Computed values

crystal & symmetry & case & method & remark & result & measured \\
\hline
MnCdSi & P4/nmm, tetragonal & - & HSEsol & - & magnetization M 0.00 μ_B/atom & - \\
Mo$_3$Se$_4$S$_2$ & P3m1, trigonal & - & r²SCAN+rVV10 & - & m$_n$* parallel to the (001) plane 0.41 m₀ & - \\
Ca3TeO4Br2 & Amm2 & - & DFT-r2SCAN & - & B/G 2.80; longitudinal elastic wave velocity (v$_l$) 3.89 km/s; transverse acoustic velocity 1.91 km/s; average speed of sound 2.15 km/s; Debye temperature θ$_D$ 239 K; minimum lattice thermal conductivity 0.60 W/m·K & - \\
C$_{12}$H$_{15}$NOS & P$\bar{1}$, triclinic & - & DFT-r2SCAN & - & r2SCAN band gap without spin-orbit coupling 2.56 eV & - \\
Sc3Ni2Ga & P4/mmm & - & DFT-r2SCAN & - & modulus of the gallium nuclear quadrupole coupling e²Qq/h 15.6 MHz; Ga NQR frequency ν$_{NQR}$ (highest line) 7.78 MHz & - \\
CoFeSc & Imma, orthorhombic & - & DFT-r2SCAN & - & enthalpy of formation -0.29 eV per atom & - \\
Ta$_3$RuS$_6$ & P6$_3$22, hexagonal & - & DFT-r2SCAN & - & elastic tensor component C$_{11}$ 250 GPa; elastic tensor component C$_{12}$ 70.5 GPa; elastic tensor component C$_{13}$ 61.7 GPa; elastic tensor component C$_{33}$ 204 GPa; elastic tensor component C$_{44}$ 94.5 GPa & - \\
CaAs & P$\bar{6}$2m, hexagonal & conduction-band electrons & r²SCAN + spin-orbit coupling & The undoped crystal's own electrons and holes change the coefficient by 10 μV/K or more up to 10¹⁹ per cm³ at 300 K, up to 10²⁰ at 600 K and up to 10²⁰ at 900 K, and the second set's often at heavier doping and lower temperature too. Those values hang on the gap, and on giving electrons and holes the same relaxation time. r2SCAN can close a real gap. HSE06 gives these bands a gap of 0.27 eV & thermoelectric power (TEP) at 600 K with doping of 1e+18 per cubic centimetre -145 uV/K; thermoelectric power (TEP) at 600 K with doping of 1e+19 per cubic centimetre -162 uV/K; thermoelectric power (TEP) at 600 K with doping of 1e+20 per cubic centimetre -177 uV/K; thermoelectric power (TEP) at 600 K with doping of 1e+21 per cubic centimetre -75 uV/K & - \\
CaLiYIn & F-43m & - & DFT-HSE06 & - & enthalpy of formation -0.35 eV per atom & - \\
ZnCoSr$_2$O$_2$Se$_2$ & P3m1, trigonal & -0.5% uniaxial strain along [11-20] & CHGNet 0.3.0+D3(BJ) (machine-learned potential) & not the ground state; without LO-TO splitting & highest Γ-point phonon frequency 548 cm-1 & - \\
ScWP2 & P1 & - & r²SCAN+rVV10 & - & enthalpy of formation -0.99 eV per atom & - \\
LaMgCuIn & F-43m & - & DFT-r2SCAN & metallic, and in good metals electrons carry most of the heat & B/G 2.82; longitudinal elastic wave velocity (v$_l$) 3.76 km/s; transverse acoustic velocity 1.84 km/s; average speed of sound 2.07 km/s; Debye temperature θ$_D$ 215 K; minimum lattice thermal conductivity 0.50 W/m·K & - \\
L12 SnNi$_3$ & - & +0.8% uniaxial strain along [001] & WC & - & mean density of states in a window of roughly ±0.2 eV centred on E$_F$ 0.696 states/eV per atom; average band velocity magnitude at E$_F$ 1.465 10⁵ m/s & - \\
SnAu$_2$AgTe$_4$ & I$\bar{4}$2m, tetragonal & - & r²SCAN+rVV10 & - & shear modulus 11.7 GPa; elastic modulus 32.6 GPa; negative ratio of transverse to axial strain 0.40; volumetric mass density 7.45 g/cc; hydrostatic bulk modulus 54.6 GPa; universal anisotropy 1.3 & - \\
MgGeP2O8 & C2/m & +2% uniaxial strain along [001] & DFT-PBEsol & - & low-frequency dielectric constant 9.9 & - \\
Al$_2$ZnPt$_2$ & P$\bar{3}$m1, trigonal & - & DFT-r2SCAN & - & average Bader volume per Pt atom 27.9 Å³; average Bader volume per Zn atom 11.6 Å³; average Bader volume per Al atom 6.2 Å³ & - \\
TbRbO$_2$ & R$\bar{3}$m, rhombohedral & - & DFT-r2SCAN & - & main component V$_{zz}$ of the EFG tensor at Rb -12.4 ×10²¹ V/m²; rubidium electric field gradient (EFG) asymmetry parameter 0.00; modulus of the rubidium nuclear quadrupole coupling e²Qq/h 39.9 MHz; Rb NQR frequency ν$_{NQR}$ (highest line) 19.9 MHz & - \\
Hf$_2$SnC (hafnium tin carbide) & R$\bar{3}$m, rhombohedral & - & DFT-HSE06 & - & theoretical energy band gap 0.00 eV & - \\
In$_3$SbS$_6$ & P2$_1$/m, monoclinic & - & r²SCAN + spin-orbit coupling & - & thermoelectric power of the undoped crystal along its lowest-resistivity direction at 900 K -672 uV/K; intrinsic S at T = 900 K along the principal axis with the smallest σ -669 uV/K & - \\
Pt$_2$RbCsFr$_2$H$_4$ & Amm2, orthorhombic & - & HISS & - & K$_0$ 14 GPa & - \\
Cu$_2$ScY & Fm$\bar{3}$m, cubic & - & SCAN & - & mean density of states in a window of roughly ±0.2 eV centred on E$_F$ 0.580 states/eV per atom; average band velocity magnitude at E$_F$ 5.039 10⁵ m/s & - \\
LaTiO$_3$ (lanthanum titanium trioxide) & R$\bar{3}$c, rhombohedral & - & r²SCAN+U & - & shear modulus 68.6 GPa; elastic modulus 182 GPa; negative ratio of transverse to axial strain 0.33; volumetric mass density 6.22 g/cc; hydrostatic bulk modulus 176 GPa; universal anisotropy 0.44 & - \\
DyAu2In & Fm-3m & - & DFT-r2SCAN & - & density of states at the Fermi level with spin-orbit coupling 0.37 per eV per atom & - \\
Pna21 BeSiN2(100) on Fm-3m CaO(100), fit 2 & - & - & r²SCAN+rVV10 & - & ideal work of separation (W$_{sep}$) 1.71 J m⁻²; shortest distance across the interface 1.67 Å; interfacial dipole energy 2.48 eV & - \\
SnBa$_4$Sb$_4$ & P4$_2$/nmc, tetragonal & - & r²SCAN+rVV10 & - & electron band mass 0.62 m₀ & - \\
ZnNiPt3O8 & R-3m & - & r²SCAN+U & - & atomic volume 12.2 Å³/atom & - \\
Nb$_2$AgTe$_4$ & Pm, monoclinic & - & r²SCAN+rVV10 & - & average Ag Bader charge 0.16 e; average Nb Bader charge 1.06 e; average Te Bader charge -0.57 e & - \\
CsBiSe$_2$ & R$\bar{3}$m, rhombohedral & on the lattice of SmCsSe2 & HISS & - & theoretical energy band gap 1.69 eV & - \\
InAsO$_3$ & Pnma, orthorhombic & - & DFT-r2SCAN & - & electron DOS effective mass 1.4 m₀; effective conduction band density of states (300 K) 3.9e+19 cm^-3; gap to the next-higher conduction band 0.80 eV; hole eff. mass 2.7 m₀; valence band DOS mass 4.1 m₀; valence-band effective DOS at room temperature 2.1e+20 cm^-3 & - \\
rhombohedral KGaAl$_{2}$SnP$_{4}$ & R3m, no. 160 & - & r²SCAN+rVV10 & - & lattice thermal conductivity along the most conductive direction at room temperature (BTE, r2SCAN) 13.75 W/m·K & - \\
CuBaB$_2$O$_5$ & C2, monoclinic & - & r²SCAN+U & - & atomic volume 13.2 Å³/atom & volume 13.04 Å³/atom (diffraction) \\
rhombohedral Ga$_2$O$_3$(0001) covered by hexagonal Co(0001) & - & - & r²SCAN+rVV10 with HSE06 band edges & this method failed a lab check: a barrier's change between two metals on one substrate & Schottky barrier Φ$_n$ 1.68 eV; Schottky barrier Φ$_p$ 2.96 eV & - \\